The ionization potential is 524 kJ/mol for lutetium (Lu) and 737 kJ/mol for nickel (Ni).